First-principles data

| Formula | Space group | System | Functional | Calculated band gap E$_g$ [eV] | observed |
|---|---|---|---|---|---|
| Pt$_6$Ta$_7$ | R$\bar{3}$m, #166 | - | HSE06 hybrid DFT | 0.00 | - |
| VNb$_2$O$_7$ | P2$_1$/c, #14 | - | r2SCAN+U+rVV10 | 0.51 | - |
| AlInMgO$_4$ | P4$_1$22, #91 | - | HSE06 hybrid DFT | 4.16 | - |
| monoclinic zirconium(IV) oxide | P2$_1$/c, #14 | - | r2SCAN meta-GGA | 4.16 | band gap = 5.5 eV |
| WC-type NbN | P-6m2 | +3% shear strain between [11-20] and [1-100] | MVS | 0.00 | unstrained NbN (phase not stated): band gap = 0 eV (a metal, no gap) |
| NpY$_2$K$_2$O$_6$ | C2/m, #12 | - | r2SCAN meta-GGA | 1.61 | - |
| HgCaAs | P$\bar{1}$, #2 | - | N12 | 0.18 | - |
| HfMo8 | I4/mmm | - | HSE06 hybrid DFT | 0.00 | - |
| Sr7Cu16ZnO24 | Cm | - | r2SCANh | 2.28 | - |
| Zr$_2$Hf$_2$C$_3$O | R$\bar{3}$m, #166 | - | HISS+SOC | 0.00 | - |
| In$_2$CuPd$_3$ | P4/mmm, #123 | - | HSE12s | 0.00 | - |
| RhThP | F$\bar{4}$3m, #216 | - | revM06 | 2.44 | - |